Computed values

formula, symmetry, case, experimental value, functional, remark, volume [Å3/atom]
Pb5SnS5Se, #6, uniaxial strain ∥ [100]: -2%, -, PET-MAD-S 1.6 (machine-learned potential), -, 27.1
Sr-Rh-Ga compound Sr3RhGa3, #12, -, -, r2SCAN, -, 27.0
Lu2AsBi, R-3m, +1.2% biaxial strain in the (0001) plane, -, CHGNet 0.3.0 (machine-learned potential), -, 26.5
potassium strontium phosphide KSrP, #129, -, -, PBEsol, -, 34.9
lacunar spinel GaNb4S8, -, -, "volume 19.15 Å³/atom (50 K, diffraction)", revPBE+D3, -, 18.4
iron nickel antimonide Fe3NiSb12, #148, -, -, r2SCAN, -, 23.9
La6PdCl11, C2/m, -, -, r2SCAN+rVV10, -, 27.8
CsO2Cl, #63, under biaxial strain of -1.5% in the (100) plane, -, PET-OMat-S (machine-learned potential), -, 24.4
francium magnesium iodide FrMgI3, #194, -, -, r2SCAN+rVV10, -, 40.7
NaY(IO3)4, #9, -, "volume 15.15 Å³/atom (293 K, diffraction)", r2SCAN+rVV10, -, 14.8
CsTlSiTe2S, #12, -, -, r2SCAN+rVV10, -, 35.9
In4N3As, #25, -, -, MS0, -, 18.3
PrBr3, Cmcm, -, PrBr3 (P63/m): volume 29.59 Å³/atom (diffraction), rev-vdW-DF2, -, 29.7
Cs2NaInCl6, Fm-3m, -, -, r2SCAN+rVV10, -, 28.6
TlIn2I3, P21/m, -, -, r2SCAN+rVV10, -, 36.9
Li2GaAlSe4, I-42m, -, -, PBEsol+D3(BJ), -, 22.1
sibirskite (CaBO2(OH)), -, -, volume 10.61 Å³/atom (diffraction), r2SCAN, -, 10.6
B20 manganese monogermanide, -, under biaxial strain of +2% in the (111) plane, -, r2SCAN, doubtful, 14.2
NiFe(PO4)2, #146, -, -, r2SCAN+U, -, 11.7
Co-Ni compound CoNi3, #59, -, -, r2SCAN, -, 10.6
ScInTeO6, #163, -, -, r2SCAN, -, 12.1
VCd16Sn15As24P8, P1, -, -, r2SCAN+rVV10, -, 27.0
YCuPO, #129, -, -, r2SCAN, -, 15.3
La-Pd-Cu compound La2Pd2Cu, #65, -, -, PET-OMat-S (machine-learned potential), -, 23.5